{"formula": "niningerite (magnesium sulphide)", "case": "at 15 GPa", "xc": "PET-OMAD-S (machine-learned potential)", "speed of sound (longitudinal, polycrystalline) [km/s]": 9.352, "shear sound speed (polycrystalline) [km/s]": 5.199, "Debye characteristic temperature from elastic data [K]": 698.6}
{"formula": "ZnCd3Se4", "sg": "Cm", "xc": "DFT (PBEsol)", "speed of sound (longitudinal, polycrystalline) [km/s]": 3.710, "shear sound speed (polycrystalline) [km/s]": 1.742, "Debye characteristic temperature from elastic data [K]": 195.4}
{"formula": "rock-salt SnSe", "sg": "Fm-3m", "xc": "DFT-LDA", "speed of sound (longitudinal, polycrystalline) [km/s]": 4.019, "shear sound speed (polycrystalline) [km/s]": 2.247, "Debye characteristic temperature from elastic data [K]": 252.2, "observed": "SnSe (Pnma): transverse speed of sound 1250 m/s (ultrasonic pulse echo); SnSe (phase not stated): Debye temperature 210 K (80 K); SnSe (α, Pnma): longitudinal speed of sound 2717 m/s"}
{"formula": "GaAlN2", "sg": "R3m", "case": "-0.5% uniaxial strain along [1-100]", "xc": "DFT (PBEsol)", "speed of sound (longitudinal, polycrystalline) [km/s]": 8.538, "shear sound speed (polycrystalline) [km/s]": 4.843, "Debye characteristic temperature from elastic data [K]": 722.7}
{"formula": "zinc-blende ZnS", "sg": "F-43m", "case": "+0.8% biaxial strain in the (001) plane", "xc": "DFT (PBEsol)", "speed of sound (longitudinal, polycrystalline) [km/s]": 5.433, "shear sound speed (polycrystalline) [km/s]": 2.868, "Debye characteristic temperature from elastic data [K]": 356.0, "observed": "unstrained ZnS (F-43m): longitudinal speed of sound 5.4 km/s (from the elastic moduli and density); unstrained ZnS (sphalerite, F-43m): transverse speed of sound 2.56 km/s; unstrained ZnS (zincblende, F-43m): Debye temperature 315 K"}
{"formula": "NiAgRh2", "sg": "I4/mmm", "xc": "DFT (PBEsol)", "speed of sound (longitudinal, polycrystalline) [km/s]": 5.238, "shear sound speed (polycrystalline) [km/s]": 2.578, "Debye characteristic temperature from elastic data [K]": 361.3}
{"formula": "wurtzite boron phosphide", "case": "-2.4% biaxial strain in the (11-20) plane", "xc": "DFT (PBEsol)", "speed of sound (longitudinal, polycrystalline) [km/s]": 11.68, "shear sound speed (polycrystalline) [km/s]": 7.402, "Debye characteristic temperature from elastic data [K]": 1088, "observed": "unstrained BP (sphalerite, F-43m): Debye temperature 980 K (approximate, low-temperature form)"}
{"formula": "Cd2TiSnO6", "sg": "R3", "xc": "DFT (PBEsol)", "speed of sound (longitudinal, polycrystalline) [km/s]": 5.755, "shear sound speed (polycrystalline) [km/s]": 2.689, "Debye characteristic temperature from elastic data [K]": 389.1}
{"formula": "Y4P3S", "sg": "Pm-3m", "xc": "DFT-LDA", "speed of sound (longitudinal, polycrystalline) [km/s]": 6.375, "shear sound speed (polycrystalline) [km/s]": 3.791, "Debye characteristic temperature from elastic data [K]": 452.9}
{"formula": "L12 scandium trialuminide", "xc": "PET-OMat-S (machine-learned potential)", "speed of sound (longitudinal, polycrystalline) [km/s]": 7.367, "shear sound speed (polycrystalline) [km/s]": 4.472, "Debye characteristic temperature from elastic data [K]": 568.9}
{"formula": "Heusler ZrCu2Al", "xc": "MACE-MPA-0 (machine-learned potential)", "speed of sound (longitudinal, polycrystalline) [km/s]": 5.640, "shear sound speed (polycrystalline) [km/s]": 2.964, "Debye characteristic temperature from elastic data [K]": 398.2}
{"formula": "ordered InSb0.75P0.25", "sg": "P-43m", "xc": "PET-OMAD-S (machine-learned potential)", "speed of sound (longitudinal, polycrystalline) [km/s]": 3.642, "shear sound speed (polycrystalline) [km/s]": 1.885, "Debye characteristic temperature from elastic data [K]": 197.8}